Calculated properties

With r²SCAN, we obtain for CrH3 (R-3c) a density of 2.87 g/cm³, an energy above competing phases of 97 meV/atom and a cohesive energy of 2.53 eV/atom. With PBEsol, we obtain for L21-TiNi2Al a volume of 12 Å³ per atom. Calculations on MoSn2S6 (molybdenum tin sulfide) (R-3) (-0.5% axial strain in the [0001] direction) with rev-vdW-DF2 yield a mean transverse strain of 0.066 %. Calculations on CuZn2AlPo4 (I-42m) with HSE06 yield a calculated least direct gap of 0.58 eV. Calculations on Al2NP (R3m) ((0001)-plane biaxial strain: -2.4%, cell clamped out of plane) with PET-MAD-S 1.6+D3(BJ) (machine-learned potential) yield an energy relative to the unstrained cell of 14.80 meV/atom and a mean in-plane stress, positive in tension of -7.014 GPa. With PBEsol, we obtain for zinc-blende beryllium selenide (-1.5% axial strain in the [111] direction) a lowest optical phonon at the zone centre (negative if imaginary) of 511.8 cm⁻¹, a mean lattice thermal conductivity at 300 K of 113.2 W/(m K), a lattice thermal conductivity across the c axis at 300 K of 111.8 W/(m K), a lattice thermal conductivity along the c axis at 300 K of 115.8 W/(m K) and a mean lattice thermal conductivity at 300 K with a single isotope of each element of 275.0 W/(m K). With r2SCAN+rVV10, we obtain for Cs3Sc3Hf2S10 (cesium scandium hafnium sulfide) (Cm) a formation energy of -2.0 eV per atom. With r²SCAN, we obtain for intermetallic Nb3Ir (Pm-3n) a volume of 17 Å³ per atom. As measured, it has a volume of 16.89 Å³/atom (diffraction). Calculations on intermetallic WMo5 (C2/m) ((100) plane strained biaxially by +3%) with LAK yield a density of states within about 0.2 eV of the Fermi level of 0.503 states/eV per atom, an energy relative to the unstrained cell of 37.36 meV/atom and a mean in-plane stress, positive in tension of 11.96 GPa. With VASP (HSE06, coarse mesh), we obtain for the Ga4AsSb3 structure a radiative coefficient B of 0.783 10⁻¹⁰ cm³/s, a log10 of the direct electron Auger coefficient Cn of -29.92 cm⁶/s and a height of the lowest X or L valley of -0.220 eV. With r²SCAN, we obtain for YCo4B4 (yttrium cobalt boride) (P42/nmc) a formation energy of -0.4 eV per atom. With SevenNet-l3i5 (machine-learned potential), we obtain for Hf2ZrC2N (P-3m1) an elastic constant C44 of 144.5 GPa, a Poisson's ratio (Hill average) of 0.252, a longitudinal speed of sound in a polycrystal of 6.263 km/s, a transverse speed of sound in a polycrystal of 3.606 km/s and an elastic Debye temperature of 513.0 K. With PBEsol, we obtain for intermetallic YCd (Pm-3m) a volume of 25 Å³ per atom. As measured, it has a volume of 25.72 Å³/atom (diffraction). Calculations on rubidium hexafluoroantimonate (R-3) with PBE yield a density of 3.61 g/cm³, an energy above competing phases of -250 meV/atom and a cohesive energy of 3.85 eV/atom. With r2SCAN, of the electrons alone, at long wavelengths, we obtain for tungstia (P63/m) a refractive index of 1.853 and a birefringence of 0.125. Measurements on WO3 (P21/c) find a refractive index of 2.3 and a size of the birefringence of 0.42 (single crystal, 298 K, maximum birefringence, modified Chaulnes method). Calculations on a two-dimensional crystal of PtSSe (bilayer, parallel stacking, S over S) with PBE+D3(BJ) yield a binding energy of the two layers of 0.564 J/m². With PET-OMat-S (machine-learned potential), we obtain for intermetallic CaZrNi10 (P6/mmm) a lowest optical phonon at the zone centre (negative if imaginary) of 80.75 cm⁻¹. With PBE, we obtain for InSb2Te (R-3m) (wavelength: 532, thickness: 10) a least plasma energy over polarisations of 8.04 eV, a width of the clear window above the lowest plasmon of 0.00 eV, a reflectance at 532 nm of 91 %, a plasmonic quality −ε1/ε2 at 532 nm of 4.21, a lightness L* of 97 and a redness a* of 1. Calculations on UNSe (P4/nmm) (species: ice, start: crystal) with PBE yield an energy given off in reacting with ice of 0.44 eV per molecule and a mass that the first step takes up from ice of 8.2 %. Calculations on Ti3Al (P63/mmc) with LDA yield a formation energy of -0.3 eV per atom. Experimentally, it has a formation enthalpy of -100.4 kJ/mol (300 K). Calculations on H-phase Ti2AlN with PBEsol yield a volume of 13 Å³ per atom. With SevenNet-0 (machine-learned potential), we obtain for gallium monophosphide a longitudinal speed of sound in a polycrystal of 5.188 km/s, a transverse speed of sound in a polycrystal of 2.619 km/s and an elastic Debye temperature of 317.5 K. In experiments on it, the longitudinal speed of sound is 6.33 km/s, the transverse speed of sound is 3.75 km/s and the Debye temperature is 460 K (zincblende, 0 K). Calculations on Ga2AlNAs2 (I-4m2) ((001)-plane biaxial strain: +2%, cell clamped out of plane) with PBEsol yield a mean distance to the nearest neighbour of 2.278 Å, a shortest distance from Al to its first shell of neighbours of 2.428 Å and a longest distance from Al to its first shell of neighbours of 2.428 Å. Calculations on HfSnO4 (hafnium tin oxide) (Cmmm) with PBE (remark: doubtful: it includes the strain energy of another functional's geometry) yield a formation energy of -2.6 eV per atom. With r²SCAN, we obtain for RbCoFeF7 (P4mm) a largest atomic moment of 3.92 μB, a magnetisation of 0.00 T and a lead of parallel spins over the best other order of -203.3 meV per magnetic atom. With PBE+D3(BJ), we obtain for a two-dimensional crystal of Zn2PBr (R3m) (4-layer) a cleavage energy of 0.3 J/m². Calculations on BaB2O3F2 (P31m) with HSE06 yield a calculated band gap of 9.0 eV. Calculations on burnt lime with PET-OMAD-S (machine-learned potential) yield a Poisson's ratio (Hill average) of 0.218, a longitudinal speed of sound in a polycrystal of 7.839 km/s, a transverse speed of sound in a polycrystal of 4.705 km/s and an elastic Debye temperature of 650.2 K. As measured, it has a Poisson's ratio of 0.23, a longitudinal speed of sound of 7.945 km/s (lime, polycrystal, 298 K, 98% dense, ultrasonic interferometry), a transverse speed of sound of 4.92 km/s (298 K) and a Debye temperature of 673 K (rock salt, single crystal, 298 K, from elastic constants, Hill average from single-crystal constants). Calculations on BiSbTe3 (R3m) with r2SCAN+rVV10 yield an exfoliation energy of 19.4 meV/Å² and an exfoliation energy without the dispersion term of 5.2 meV/Å². With a learned potential, which relaxed it where DFT didn't, we obtain for CsRbO (cesium rubidium oxide) (F-43m) a volume, as a learned potential alone relaxes it of 27.40 Å³ per atom, a formation energy, as a learned potential alone relaxes it of -1.100 eV per atom and an energy above rivals, as a learned potential alone relaxes it of 34 meV per atom. With HSE06, we obtain for RbTlSe (P4/nmm) a calculated least direct gap of 1.56 eV. With a calculation of effective masses (r2SCAN on HSE06's structure, without spin-orbit coupling), we obtain for magnesium orthogermanate (Fd-3m) a mean hole mass of 2.55 mₑ, a density-of-states mass of the electrons of 0.35 mₑ, an electron mass in the lightest direction of 0.36 mₑ, an electron mass in the heaviest direction of 0.36 mₑ, an electrons' distance to the next band at their edge of 1.50 eV and a density-of-states mass of the holes of 8.22 mₑ.